Computed values

crystal  symmetry  theory  result  measured
monoclinic Ce₂NiS₄ (cerium nickel sulfide)  P2₁/m  r2SCAN  centre of gravity of the occupied S 3p states with respect to the Fermi energy -3.56 eV  -
orthorhombic Tl₂TeS₃  Pnma  r2SCAN+rVV10  V/N 27.2 Å^3/atom  volume = 27.41 Å³/atom (293 K, diffraction)